Task: estimate the r²SCAN result for AgCsF3 [I4/mcm] (remark: without LO-TO splitting).
Answer: highest-frequency Γ mode without LO–TO splitting 435 1/cm
Experiment gives AgCsF3 (I4/mcm) a highest zone-centre phonon of 477 cm⁻¹ (tetragonal distorted perovskite, powder, 300 K, Raman).

Task: estimate the r²SCAN result for delafossite CuYO2 [R-3m] (-1% uniaxial strain along [11-20]) (remark: without LO-TO splitting).
Answer: highest-frequency Γ mode without LO–TO splitting 680 1/cm